First-principles data

According to hybrid DFT (HSE06), the Se_{i} defect in Mg6SeS5 in C2/m, #12 (remark: further charges may be stable) has a (0/2+) level relative to the valence band maximum of 0.50 eV and a (0/2+) level's depth below the conduction band minimum of 3.03 eV.

According to r²SCAN+rVV10, Cu(100)/Ag2BaGeS4(001) has a shortest interatomic distance across the interface of 2.27 Å and an interfacial dipole of 0.612 eV.

At the r²SCAN+rVV10 level, the C5H4(010) surface in Cm, #8 shows an E_surf of 0.1 J m⁻².

At the r²SCAN+rVV10 with HSE06 band edges level, a NbP(101) contact to Sc2O2S(0001) (remark: this method failed a lab check: a barrier's change between two metals on one substrate) shows an electron Schottky barrier of 1.39 eV and a hole Schottky barrier of 1.85 eV.

According to DFT (r2SCAN), pyrite IrO2 has an unscreened Drude ħω_p of 3.13 eV, a solar-weighted absorptance of an optically thick sample of 61 %, a daylight transmittance of a 10 nm film of 69 % and a mean interband ε″ (800–2500 nm) of 17.

At the r²SCAN+rVV10 level, CsTlSnS3 in P-1, #2 shows a splitting of the top two valence bands of 0.28 eV.

At the DFT (r2SCAN) level, Ho2O2S in P-3m1, #164 shows a Pugh's ratio B/G of 1.80, a longitudinal wave speed c_L of 5.36 km/s, a transverse wave speed c_T of 3.02 km/s, an average elastic wave velocity v_m of 3.36 km/s, a θ_D of 397 K and a minimal lattice thermal conductivity (k_min) of 1.0 W/(m K).

At the r²SCAN+rVV10 with HSE06 band edges level, the S_{Sn} defect in Pt2SnS6 in C2/m, #12 (in the growth regime where the defect forms most readily) (remark: further charges may be stable) shows an E_f(q = +2, E_F = E_VBM) of 1.32 eV, an E_f(q = +1, E_F = E_VBM) of 1.32 eV and an E_f(q = 0, E_F = E_VBM) of 1.75 eV.

At the r²SCAN + SOC level, NbSeI in R3m, #160 shows a spin part of the magnetisation of 0.07 T.

At the DFT (r2SCAN) level, RbLiBr2 in R-3m, #166 shows a V/N of 30 Å3/atom. Experimentally, RbLiBr2 (Cmcm) has a volume of 31.56 Å³/atom (diffraction).

According to hybrid DFT (HSE06), interstitial Ta in AlTaO4 in I41md has a (−/0) level relative to the valence band maximum of 4.18 eV and a (−/0) level's depth below the conduction band minimum of 0.10 eV.

According to DFT (r2SCAN), Rh5Zn2SiB2 in P4/mbm has a (ρλ)_max (worst transport axis) of 37.7 ×10⁻¹⁶ Ω m².

According to DFT (r2SCAN), a nearest-neighbor C_{i}–O_{i} pair in 4H-SiC in P6_3mc, #186 has a (+/2+) level relative to the valence band maximum of 0.77 eV, a (0/+) level relative to the valence band maximum of 1.63 eV, a (−/0) level relative to the valence band maximum of 2.24 eV and a (2−/−) level relative to the valence band maximum of 2.64 eV.

According to r²SCAN+rVV10, Na2Li2MgZnTe4 in Cm, #8 (uniaxially strained by +2.4% along [010]) has a V/N of 27 Å3/atom.

According to DFT (r2SCAN), TiCrSi4 in P2, #3 has a C46 of -0.8 GPa.

According to DFT (r2SCAN), Ge in Pbam has a lowest optical-branch frequency at the BZ center (negative for an imaginary mode) of 53.64 cm^-1, a κ_l,avg (300 K) of 23.58 W/(m K) and an orientation-averaged phonon thermal conductivity at room temperature for isotopically pure material of 25.43 W/(m K). In experiments on Ge (diamond, Fd-3m), the thermal conductivity is 0.6 W/(cm K) (300 K).